First-principles data

Task: estimate the DFT-r2SCAN result for the barium lutetium niobium oxide Ba2LuNbO6 (space group #14).
Answer: calculated smallest direct band-gap energy Eg,dir 3.04 eV

When CuFe2O4 (tetragonal spinel, I41/amd) is measured, the density is 5.389 g/cm³ (powder, 298 K, X-ray diffraction).
Q: What does DFT-r2SCAN give for CuFe2O4 (copper ferrite) (space group #8)?
A: The theoretical density is 5.41 g/cm3 and the D(EF) is 0.112 per eV per atom.

Q: What does PBE, from the Fermi surface give for intermetallic Y2Ag2Cd (space group #139)?
A: The mean free-carrier plasma frequency ωpl is 2.94 eV.

In the lab, unstrained NaNCO (R3m) shows a volume of 13.93 Å³/atom (diffraction).
Task: estimate the DFT-PBEsol result for NaNCO (space group #160) (biaxial ε∥ = -2%, (11-20) plane).
Answer: V/N 14 Å^3/atom

In the lab, BeB2 (P6/mmm) shows a bulk modulus of 163 GPa (ceramic, contains a small amount of Be2B, sample density 2.25 g/cm3).
Q: What does DFT-PBE give for BeB2 (space group P63/mmc)?
A: The bulk modulus K is 222 GPa.

In the lab, NaNO3 (R-3c) at ambient pressure shows a volume of 12.48 Å³/atom (293 K, diffraction).
Q: What does DFT (LDA) give for nitratine (sodium nitrate) (under 7.5 GPa)?
A: The V/N is 10 Å^3/atom.

Q: What does DFT-HSE06 give for the yttrium beryllium oxide Y2Be2O5 (space group #2)?
A: The calculated band gap is 5.7 eV.

Q: What does DFT-r2SCAN give for the magnesium zirconium nitride MgZrN2 (space group #166)?
A: The magnetic moment is 0.0 μ_B/atom.

Q: What does DFT-r2SCAN give for LuSn2 (space group Cmcm)?
A: The magnetic moment is 0.0 μ_B/atom.

Experiment gives LiGaO2 (orthorhombic, Pna21) a density of 4.17 g/cm³ (single crystal).
Q: What does r²SCAN+U give for LiGaO2 (lithium gallate) (space group #36)?
A: The theoretical density is 5.01 g/cm3.

Q: What does DFT-r2SCAN give for CoOs3As8 (space group P2/m)?
A: The V/N is 17 Å^3/atom.

Q: What does DFT-PBE give for intermetallic Ta4ReOs3 (space group #229)?
A: The magnetic moment is 0.0 μ_B/atom.